Formula, Space group, Case, experiment, Functional, Remark, Result
H_i at the GaAs/Ge(001) heterointerface, -, 1.55×10¹⁴ per cm², -, HSE, another sort of site lies lower, E(impurity at interface) − E(impurity in bulk Ge) -0.13 eV; E_seg (relative to bulk GaAs) -0.45 eV; partition energy in GaAs relative to Ge 0.33 eV
C10H9N3OS, P-1, -, -, r²SCAN, -, r2SCAN band gap before spin-orbit correction 2.87 eV
Pm-3m CsBr(110) with a P4/nmm ZrSiSe(001) overlayer, -, -, -, r2SCAN+rVV10, -, shortest interatomic distance across the interface 3.81 Å; interfacial dipole shift 0.37 eV
FeGe3Ni2, Pnma, -, -, r²SCAN, -, decomposition energy ΔE_d (compound minus competing phases) 51 meV/atom
CrPS3Te, C2/m, -, -, r2SCAN+rVV10, -, "hole effective mass m_h* at 21° from the (001) normal 0.58 m₀; m*_h (7° off [10−1]) 0.99 m₀; b-axis hole mass m_h,b 1.9 m₀"
Mg3Rh2Zn, Cmmm, -, -, r²SCAN, -, average QTAIM charge of Mg 1.57 e; average QTAIM charge of Rh -1.93 e; average QTAIM charge of Zn -0.86 e
ordered LaSn0.5Si0.5, P2_1/m, -, -, r²SCAN, -, density of states at the Fermi level with spin-orbit coupling 0.57 per eV per atom
Y4P3Sb, Cmmm, -, -, r2SCAN+SOC, -, calculated VBM–CBM gap 0.00 eV
Ag3La2Ni, Pmm2, -, -, r²SCAN, -, cell volume per atom 23.5 Å³ per atom
Fe3Hf4Ir, Pmmm, -, -, r²SCAN, -, average Bader volume of Hf 13.6 Å³; average Bader volume of Fe 17.0 Å³; average Bader volume of Ir 23.1 Å³
Cs2F12NaTi3, R-3m, -, -, r2SCAN+U, -, Na NQCC (absolute value) 1.93 MHz; highest nuclear quadrupole resonance frequency of sodium 0.966 MHz; V_zz(Ti) 2.89 ×10²¹ V/m²; electric field gradient asymmetry η at the titanium nucleus 0.29; Ti NQCC (absolute value) 17.2 MHz; highest nuclear quadrupole resonance frequency of titanium 3.66 MHz
C20H36I2N4NiO2, P-1, -, -, r2SCAN+rVV10, -, stiffness coefficient c11 22.7 GPa; stiffness coefficient c12 5.7 GPa; stiffness coefficient c13 7.9 GPa; stiffness coefficient c22 25.4 GPa; stiffness coefficient c23 7.0 GPa; stiffness coefficient c33 19.9 GPa
strontium orthogermanate (Sr2GeO4), Fddd, "La on the Sr site, in the growth that favours it most", -, r2SCAN with HSE06 band edges, -, defect formation energy at the valence band maximum (q = +1) -3.10 eV; defect formation energy at the valence band maximum (q = -1) 6.28 eV
LiGaO2, Pna21, -, "thermal conductivity 17 W/(m K) (single crystal, 295 K, 3-omega)", HSE, -, "phonon thermal conductivity along a at 300 K from the BTE with HSE06 force constants 19.66 W m⁻¹ K⁻¹; lattice thermal conductivity κ_b at 300 K from HSE06 BTE calculations 18.18 W m⁻¹ K⁻¹; lattice part of the thermal conductivity parallel to c at 300 K (Boltzmann transport theory, HSE06 hybrid DFT) 20.90 W m⁻¹ K⁻¹; MFP below which phonons contribute 50% of κ_lat at 300 K (HSE06, BTE) 105.1 nm; orientation-averaged phonon thermal conductivity at 300 K excluding phonon-isotope scattering (BTE with the HSE06 hybrid functional) 19.96 W m⁻¹ K⁻¹; four-phonon scattering fraction for heat-carrying phonons at 300 K (BTE, HSE06) 3.5 %"
defect chalcopyrite zinc aluminum telluride, -, at 300 K, -, r2SCAN+rVV10, -, force from third-order IFCs as % of that from second-order IFCs at classical thermal displacements 18; % of heat-carrying phonon scattering from 4ph processes 8; off-diagonal contribution to lattice thermal conductivity in percent 1
Ca2PdZn3, R-3m, -, -, r²SCAN, -, Zn NQCC (absolute value) 6.02 MHz; highest nuclear quadrupole resonance frequency of zinc 1.80 MHz
BaCa2SrTe4, P2/m, -, -, r2SCAN+rVV10, -, rigidity modulus 23.2 GPa; tensile modulus 57.8 GPa; ν 0.25; density 4.71 g/cm3; bulk modulus 37.8 GPa; Ranganathan–Ostoja-Starzewski anisotropy index 0.88
Hf2Rh9Ti, P4/mmm, -, -, r²SCAN, -, rigidity modulus 127 GPa; tensile modulus 326 GPa; ν 0.28; density 12.6 g/cm3; bulk modulus 243 GPa; Ranganathan–Ostoja-Starzewski anisotropy index 0.51
skutterudite cobalt triarsenide, Im-3, -, density 6.73 g/cm³ (skutterudite), r²SCAN, -, density 6.83 g/cm3; decomposition energy ΔE_d (compound minus competing phases) -77 meV/atom; cohesive energy of the solid 3.62 eV/atom
FeHfO6Sr2, Fm-3m, -, -, r²SCAN, without LO-TO splitting, highest phonon wavenumber at q = 0 (without LO–TO splitting) 841 cm^-1
La11O26V4, P-1, -, -, HSE, -, calculated VBM–CBM gap 0.11 eV
clinopyroxene CaZnGe2O6, C2/c, -, -, r²SCAN, -, density of states effective mass for electrons 0.36 m₀; CB effective density of states at 300 K 5.4e+18 per cm³; ΔE to next CB 2.24 eV; hole mass 4.6 m₀; m_dh* 8.4 m₀; 300 K effective density of valence-band states N_V 6.1e+20 per cm³
Au3Ge2P6Si3, I-43m, -, -, r²SCAN, -, rigidity modulus 46.9 GPa; tensile modulus 120 GPa
Ge23Sb23Te54 glass (at.%), -, -, -, r2SCAN+rVV10, a learned potential made the glass, high-frequency dielectric constant 20.4; static dielectric constant ε_0 40.7